| formula | space group | system | method | result | lab value |
|---|---|---|---|---|---|
| Mg<sub>3</sub>N<sub>2</sub> | #194 | - | r²SCAN | min. optical phonon freq. at Γ (imag. as negative) 144.1 cm-1; linear CTE α<sub>avg</sub> (300 K) 7.615 ppm/K; linear thermal expansion coefficient perpendicular to the c axis at 300 K 8.509 ppm/K; linear thermal expansion coefficient parallel to the c axis at 300 K 5.826 ppm/K; Grüneisen coefficient at a temperature of 300 K 1.102; heat capacity at constant pressure (300 K) 93.25 J/(mol K) | Mg3N2 (Ia-3): linear thermal expansion coefficient 11.4 10⁻⁶/K (film, 100 nm, 300 to 900 K, X-ray diffraction), heat capacity 25 cal/(mol K) (298.15 K) |
| S<sub>4</sub>Ta<sub>3</sub> | #176 | - | r²SCAN | vibrational entropy S<sub>vib</sub> at T = 50 K 16.8 J/(mol K); vibrational entropy S<sub>vib</sub> at T = 100 K 55.3 J/(mol K); vibrational entropy S<sub>vib</sub> at T = 200 K 131.6 J/(mol K); vibrational entropy S<sub>vib</sub> at T = 298 K 189.7 J/(mol K); vibrational entropy S<sub>vib</sub> at T = 600 K 303.8 J/(mol K); vibrational entropy S<sub>vib</sub> at T = 1000 K 391.3 J/(mol K) | - |
| MoS<sub>4</sub>Ta | #7 | two-dimensional crystal, 1-layer slab | PBEsol+DMFT | Sommerfeld parameter γ 5.964 mJ/(mol K²) | - |
| Ni<sub>5</sub>Ta | #189 | - | PBEsol+DMFT | Sommerfeld parameter γ 14.508 mJ/(mol K²) | - |
| V2WRh9 | R-3m | - | r²SCAN | E<sub>hull</sub> 2 meV atom⁻¹; E<sub>coh</sub> per atom 5.90 eV per atom; total DOS at the Fermi energy 0.57 per eV per atom; unrenormalized Sommerfeld coefficient γ<sub>0</sub> 16.2 mJ/(mol K²); mass per unit volume 12.28 g/cc; ΔH<sub>f</sub> (incl. SOC) -0.373 eV per atom | - |
| Mg<sub>3</sub>Pd<sub>2</sub>Sc<sub>3</sub> | #189 | - | r²SCAN | E<sub>hull</sub> 6 meV atom⁻¹; E<sub>coh</sub> per atom 3.66 eV per atom; total DOS at the Fermi energy 0.63 per eV per atom; unrenormalized Sommerfeld coefficient γ<sub>0</sub> 11.84 mJ/(mol K²); mass per unit volume 4.24 g/cc | - |
| AsTeV | #71 | - | PBEsol+DMFT | Sommerfeld parameter γ 20.538 mJ/(mol K²) | - |
| AlCoSc | #62 | - | r²SCAN | E<sub>hull</sub> 55 meV atom⁻¹; E<sub>coh</sub> per atom 4.54 eV per atom; total DOS at the Fermi energy 0.72 per eV per atom; unrenormalized Sommerfeld coefficient γ<sub>0</sub> 5.10 mJ/(mol K²); mass per unit volume 4.52 g/cc | - |
| Al<sub>2</sub>NbZr | #62 | - | r²SCAN | E<sub>hull</sub> 111 meV atom⁻¹; E<sub>coh</sub> per atom 5.22 eV per atom; total DOS at the Fermi energy 0.45 per eV per atom; unrenormalized Sommerfeld coefficient γ<sub>0</sub> 4.20 mJ/(mol K²); mass per unit volume 5.37 g/cc | - |
| Ti4TaGe3 | I4/mcm | - | r²SCAN | E<sub>hull</sub> 23 meV atom⁻¹; E<sub>coh</sub> per atom 5.45 eV per atom; total DOS at the Fermi energy 0.67 per eV per atom; unrenormalized Sommerfeld coefficient γ<sub>0</sub> 12.56 mJ/(mol K²); mass per unit volume 7.60 g/cc; ΔH<sub>f</sub> (incl. SOC) -0.661 eV per atom | - |
| Au<sub>4</sub>Pd<sub>3</sub>Ti<sub>2</sub> | #12 | - | r²SCAN | E<sub>hull</sub> 3 meV atom⁻¹; E<sub>coh</sub> per atom 4.40 eV per atom; total DOS at the Fermi energy 0.40 per eV per atom; unrenormalized Sommerfeld coefficient γ<sub>0</sub> 8.37 mJ/(mol K²); mass per unit volume 13.91 g/cc; ΔH<sub>f</sub> (incl. SOC) -0.496 eV per atom | - |
| Cu<sub>2</sub>NV<sub>3</sub> | #213 | - | r²SCAN | E<sub>hull</sub> 39 meV atom⁻¹; E<sub>coh</sub> per atom 4.94 eV per atom; total DOS at the Fermi energy 0.83 per eV per atom; unrenormalized Sommerfeld coefficient γ<sub>0</sub> 11.82 mJ/(mol K²); mass per unit volume 7.33 g/cc | - |
| Gd<sub>2</sub>O<sub>15</sub>W<sub>4</sub> | #14 | - | r²SCAN | constant-volume heat capacity at 50 K 101 J/(mol K); constant-volume heat capacity at 100 K 208 J/(mol K); constant-volume heat capacity at 200 K 328 J/(mol K); constant-volume heat capacity at 298 K 391 J/(mol K); constant-volume heat capacity at 600 K 475 J/(mol K); constant-volume heat capacity at 1000 K 504 J/(mol K) | - |
| Y6SnAs3S2 | C2/m | - | r²SCAN | E<sub>hull</sub> 44 meV atom⁻¹; E<sub>coh</sub> per atom 5.34 eV per atom; total DOS at the Fermi energy 0.23 per eV per atom; unrenormalized Sommerfeld coefficient γ<sub>0</sub> 6.5 mJ/(mol K²); mass per unit volume 5.31 g/cc; ΔH<sub>f</sub> (incl. SOC) -1.803 eV per atom | - |
| CuInMg | #189 | - | r²SCAN | E<sub>hull</sub> 30 meV atom⁻¹; E<sub>coh</sub> per atom 2.77 eV per atom; total DOS at the Fermi energy 0.28 per eV per atom; unrenormalized Sommerfeld coefficient γ<sub>0</sub> 2.01 mJ/(mol K²); mass per unit volume 6.20 g/cc | - |
| Ni<sub>2</sub>PdY<sub>2</sub> | #71 | - | r²SCAN | E<sub>hull</sub> 68 meV atom⁻¹; E<sub>coh</sub> per atom 4.85 eV per atom; total DOS at the Fermi energy 0.81 per eV per atom; unrenormalized Sommerfeld coefficient γ<sub>0</sub> 9.55 mJ/(mol K²); mass per unit volume 7.26 g/cc | - |
| FeGe<sub>2</sub>Y<sub>2</sub> | #12 | - | r²SCAN | E<sub>hull</sub> 56 meV atom⁻¹; E<sub>coh</sub> per atom 4.86 eV per atom; total DOS at the Fermi energy 0.48 per eV per atom; unrenormalized Sommerfeld coefficient γ<sub>0</sub> 5.70 mJ/(mol K²); mass per unit volume 6.17 g/cc | - |
| Al<sub>12</sub>O<sub>19</sub>Sr | #186 | - | r²SCAN | constant-volume heat capacity at 50 K 22 J/(mol K); constant-volume heat capacity at 100 K 115 J/(mol K); constant-volume heat capacity at 200 K 352 J/(mol K); constant-volume heat capacity at 298 K 515 J/(mol K); constant-volume heat capacity at 600 K 704 J/(mol K); constant-volume heat capacity at 1000 K 762 J/(mol K) | - |
| AgCl<sub>3</sub>Cs | #139 | - | r2SCAN+rVV10 | E<sub>hull</sub> 0.0 meV atom⁻¹; E<sub>coh</sub> per atom 2.99 eV per atom; total DOS at the Fermi energy 0.18 per eV per atom; unrenormalized Sommerfeld coefficient γ<sub>0</sub> 2.15 mJ/(mol K²); mass per unit volume 4.29 g/cc | - |
| La<sub>4</sub>SSe<sub>2</sub>Sn | #74 | - | r2SCAN+rVV10 | E<sub>hull</sub> 32 meV atom⁻¹; E<sub>coh</sub> per atom 5.58 eV per atom; total DOS at the Fermi energy 0.40 per eV per atom; unrenormalized Sommerfeld coefficient γ<sub>0</sub> 7.60 mJ/(mol K²); mass per unit volume 6.11 g/cc; ΔH<sub>f</sub> (incl. SOC) -1.970 eV per atom | - |
| SnGe7 | P-43m | - | r²SCAN | E<sub>hull</sub> 35 meV atom⁻¹; E<sub>coh</sub> per atom 3.77 eV per atom; total DOS at the Fermi energy 0.006 per eV per atom; unrenormalized Sommerfeld coefficient γ<sub>0</sub> 0.104 mJ/(mol K²); mass per unit volume 5.35 g/cc; ΔH<sub>f</sub> (incl. SOC) 0.035 eV per atom | - |
| Cu2GaAlTe4 | I-42m | - | r2SCAN+rVV10 | vibrational entropy S<sub>vib</sub> at T = 50 K 47.2 J/(mol K); vibrational entropy S<sub>vib</sub> at T = 100 K 121.6 J/(mol K); vibrational entropy S<sub>vib</sub> at T = 200 K 232.8 J/(mol K); vibrational entropy S<sub>vib</sub> at T = 298 K 306.4 J/(mol K); vibrational entropy S<sub>vib</sub> at T = 600 K 442.4 J/(mol K); vibrational entropy S<sub>vib</sub> at T = 1000 K 543.2 J/(mol K) | - |
| Cu<sub>2</sub>MgPd | #123 | - | r²SCAN | E<sub>hull</sub> 64 meV atom⁻¹; E<sub>coh</sub> per atom 3.70 eV per atom; total DOS at the Fermi energy 0.20 per eV per atom; unrenormalized Sommerfeld coefficient γ<sub>0</sub> 1.92 mJ/(mol K²); mass per unit volume 7.91 g/cc | - |
| B<sub>2</sub>MoW<sub>2</sub> | #127 | - | PBEsol+DMFT | Sommerfeld parameter γ 4.870 mJ/(mol K²) | - |